Calculations on tetragonal Li4US5 [I4/m, no. 87] with r2SCAN meta-GGA yield an average Bader volume of Li of 3.7 Å3, an average Bader volume of U of 17.1 Å3 and an average Bader volume of S of 30.1 Å3. With r2SCAN+U, we obtain for monoclinic Sr6CoRu2O12 [C2/m, no. 12] (calculated at 300 K) a lattice thermal conductivity along the a axis within a single 100 nm grain of 2.2 W/mK, a phonon thermal conductivity in the b direction inside one 100 nm grain of 2.7 W/mK and a lattice thermal conductivity along the c axis within a single 100 nm grain of 2.2 W/mK. Calculations on cubic HfPdAgSn [F-43m, no. 216] with HSE06 hybrid DFT yield a density of states within about 0.2 eV of the Fermi energy of 0.300 states/eV per atom, an average band velocity magnitude at E_F of 8.096 10⁵ m/s, a G_VRH of 21.76 GPa, an E_Hill of 61.96 GPa, a C11 of 137.8 GPa and a C12 of 134.2 GPa. With r2SCAN meta-GGA, we obtain for the (11-2) surface of Co2Pt [C2/m] (ending in Co2Pt over Co2Pt) a work function φ of 5.04 eV. With r2SCAN meta-GGA, we obtain for monoclinic Hf2Mo3Si4 [P21/c, no. 14] an EFG V_zz (Hf) of -3.28 ×10²¹ V/m², a Hf quadrupolar asymmetry parameter η_Q of 0.33, a magnitude of the Hf quadrupole coupling constant of 267 MHz and a highest nuclear quadrupole resonance frequency of hafnium of 56.6 MHz. Calculations on MoIrPt [Imm2] with r2SCAN meta-GGA yield a Mo 4d projected DOS at the Fermi level (states/eV per Mo atom) of 0.73, an Ir 5d projected DOS at the Fermi level (states/eV per Ir atom) of 0.54 and a Pt 5d projected DOS at the Fermi level (states/eV per Pt atom) of 0.36. With r2SCAN meta-GGA, we obtain for monoclinic BaZn2(PO4)2 [P21/c, no. 14] an average on-site force constant of Ba of 92 N/m, an average on-site force constant of Zn of 194 N/m, an average on-site force constant of P of 1011 N/m and an average on-site force constant of O of 341 N/m. With r2SCAN meta-GGA, we obtain for a (001)-oriented monoclinic BaIn2O4 surface [P21/c, no. 14] (O-terminated, with BaIn2O2 beneath) a theoretical band gap at the surface of 1.69 eV. With PBEsol+DMFT, we obtain for hexagonal Pd3Ni13 [P-6m2, no. 187] (external pressure of 10 GPa) a largest paramagnetic-state d-shell local moment at long times of 0.374 μB, a largest instantaneous d-shell moment m_inst of 1.043 μB and a ratio of the quasiparticle effective mass to the band mass of 2.323. Calculations on orthorhombic LaHfNO2 [Pmma, no. 51] (external pressure of 7.5 GPa) with HSE06@PBE yield a theoretical VBM–CBM gap of 2.51 eV. As measured, LaHfNO2 (Pnma) at ambient pressure has a band gap of 3.35 eV. With r2SCAN shifted to the HSE06 gap, we obtain for cubic Ra2HfSnO6 [Fm-3m, no. 225] a n_∞ of 2.01, an ion-clamped dielectric constant of 4.05, a real part of the complex refractive index at 589 nm of 2.05, an Abbe number of 45, a direct absorption edge (α = 1 μm⁻¹) of 5.55 eV and a theoretical blueshift of the absorption onset from the bandgap of 0.19 eV. Calculations on monoclinic Sr2ZnAsP [P21/m, no. 11] with r2SCAN+rVV10 yield an average Bader volume of Sr of 20.7 Å3, an average Bader volume of Zn of 19.6 Å3, an average Bader volume of As of 41.5 Å3 and an average Bader volume of P of 34.4 Å3. Calculations on CdZn7Se8 [F-43m] with r2SCAN meta-GGA yield a 11 component of the elastic stiffness tensor in Voigt notation of 85.3 GPa, a 12 component of the elastic stiffness tensor in Voigt notation of 51.7 GPa and a 44 component of the elastic stiffness tensor in Voigt notation of 37.2 GPa. Calculations on Sc2Ru5AlSi2 [P4/mbm] with r2SCAN meta-GGA yield a Sc 3d projected DOS at the Fermi level (states/eV per Sc atom) of 0.33, a Ru 4d projected DOS at the Fermi level (states/eV per Ru atom) of 0.87, an Al 3p projected DOS at the Fermi level (states/eV per Al atom) of 0.18 and a Si 3p projected DOS at the Fermi level (states/eV per Si atom) of 0.11. Calculations on RbK2LiH4 [Cmcm] with r2SCAN meta-GGA yield an enthalpy of formation of -0.29 eV atom⁻¹. Calculations on CsRb2Au3P2 [R-3m] with r2SCAN+rVV10 yield a mean net atomic charge of Cs from Bader analysis of 0.77 e, a mean net atomic charge of Rb from Bader analysis of 0.77 e, a mean net atomic charge of Au from Bader analysis of -0.37 e and a mean net atomic charge of P from Bader analysis of -0.61 e. Calculations on orthorhombic ScPdAg [Cmcm, no. 63] with r2SCAN meta-GGA yield a d_NN(Sc–Pd) of 2.70 angstrom and a d_NN(Pd–Ag) of 2.90 angstrom. Calculations on trigonal RbCoO6Cl [P312, no. 149] with r2SCAN meta-GGA yield a calculated density of 3.812 g/cm³, an average nearest-neighbor distance of 1.823 angstrom, a length of lattice vector a of 4.664 angstrom, a unit cell dimension c of 6.379 angstrom and a mean distance d_avg of the 6 nearest atoms from the Cl site of 1.676 angstrom. With r2SCAN meta-GGA, we obtain for monoclinic La6Si2C [P21/c, no. 14] a magnetic moment at the C site of -0.06 μB. Calculations on triclinic CaFe2NpO6 [P1, no. 1] with r2SCAN+U yield a theoretical minimum vertical gap between the valence and conduction bands of 1.10 eV and a theoretical E_g^SOC of 0.92 eV. With r2SCAN+rVV10, we obtain for tetragonal Ga2Se3 [I41md, no. 109] an electron eff. mass (ab plane) of 0.44 m₀ and an electron m* (∥ c) of 0.49 m₀. With r2SCAN+U, we obtain for alpha-Ni2P2O7 [P21/c, no. 14] a modulus of rigidity (G) of 66.6 GPa, a Young's modulus of 172 GPa, a Poisson's ratio ν of 0.29, a calculated density of 4.09 g/cm³, a bulk modulus of 135 GPa and a universal elastic anisotropy index of 0.47. In experiments on Ni2P2O7 (β, C2/m), the density is 4.1698 g/cm³ (single crystal, 853 K, X-ray density, high-temperature Weissenberg X-ray). Calculations on a sheet of Bi2STeI2 [Pm] (1 layer) with HSE06+D3 (remark: doubtful) yield a surface ionization potential of 6.59 eV. With r2SCAN meta-GGA, we obtain for orthorhombic GdOsB4 [Pbam, no. 55] an enthalpy of formation of -0.59 eV atom⁻¹.